When Al on Sn's site in alpha-PbO2-type SnO2 [Pbcn] is calculated with DD-RSH-CAM (remark: further charges may be stable), the acceptor level (0/−) above Ev is 2.40 eV and the acceptor level (0/−) below Ec is 1.91 eV.
When Ag2 Cd4 Na1 [I4/mmm] is calculated with r2SCAN, the L* value is 90, the a* is 2, the CIELAB b* is 0.00 and the C* is 2.
When Co1 N2 O1 Sr3 [P4/mmm] (at T = 600 K) is calculated with r2SCAN, the phononic part of the thermal conductivity for heat flow along the crystallographic a axis is 2.5 W/mK, the lattice thermal conductivity along the b axis is 2.5 W/mK and the c-axis lattice thermal conductivity is 3.0 W/mK.
When Al1 Pt1 Zn1 [Cmcm] is calculated with r2SCAN, the L* value is 73, the a* is 6, the CIELAB b* is -2 and the C* is 6.
When PdAu6Al2 [C2/m] is calculated with r2SCAN, the B0 is 132 GPa.
When NaTl5Cl6 [C2/m] is calculated with r2SCAN+rVV10, the formation enthalpy is -1.3 eV atom⁻¹.
We ran PET-OMat-S (machine-learned potential) on Co3 Zn1 [R-3m] and found that its Voigt–Reuss–Hill shear modulus is 67.00 GPa, its polycrystalline Young's modulus (Hill) is 174.8 GPa, its elastic constant C11 is 272.6 GPa, its elastic constant C12 is 104.0 GPa, its elastic constant C13 is 78.35 GPa and its elastic constant C33 is 277.9 GPa.
We ran r2SCAN on F8 Hg2 Sr1 [I422] and found that its ⟨q_Bader⟩(Sr) is 1.75 e, its ⟨q_Bader⟩(Hg) is 1.62 e and its ⟨q_Bader⟩(F) is -0.62 e.
When Cs1 I6 In2 Pu1 [P1] is calculated with r2SCAN+U, the E_hull is 35 meV/atom and the mass per unit volume is 4.49 g/cm3.
When Fe2 Ir1 Ru1 Sn4 Sr2 [C222] is calculated with HSEsol, the D(E) averaged from about 0.2 eV below to about 0.2 eV above EF is 0.326 states/eV per atom, the spin polarisation in the vicinity of the Fermi level is 32.81 % and the largest single-site spin moment (m_max) is 3.268 μB.
In experiments on Cu1 Hf1 K1 S3 (Cmcm), the band gap is 1.7 eV (powder, diffuse reflectance). When Cu1 Hf1 K1 S3 [Cmcm] is calculated with DD-r2SCANH with spin-orbit coupling, the computed band gap is 1.9 eV.
When calcium hafnate (CaHfO3) [R-3] is calculated with r2SCAN, the rms displacement of Ca along c at 298 K is 0.078 Å, the √⟨u_⊥c²⟩ of Ca at 298 K is 0.078 Å, the rms displacement of Hf along c at 298 K is 0.066 Å, the √⟨u_⊥c²⟩ of Hf at 298 K is 0.059 Å, the rms displacement of O along c at 298 K is 0.081 Å and the √⟨u_⊥c²⟩ of O at 298 K is 0.078 Å.
When Cd3 S2 Se1 [C2/c] is calculated with rev-vdW-DF2, the formation enthalpy is -0.6 eV atom⁻¹.
When electrons in spinel magnesium scandium selenide [Fd-3m] is calculated with r2SCAN + spin-orbit coupling, the maximum power factor divided by relaxation time at room temperature is 7.6 ×10¹⁰ W/(m K² s), the maximum power factor divided by relaxation time at 600 K is 25 ×10¹⁰ W/(m K² s) and the maximum power factor divided by relaxation time at 900 K is 44 ×10¹⁰ W/(m K² s).
When Al1 Nb1 Ni2 [P6_3/mmc] is calculated with r2SCAN, the μ0M is 0.032 T and the spin polarization at EF is 45 %.
When NaNbO2F2 [P21/c] is calculated with r2SCAN, the highest polar longitudinal optical phonon frequency is 933 1/cm.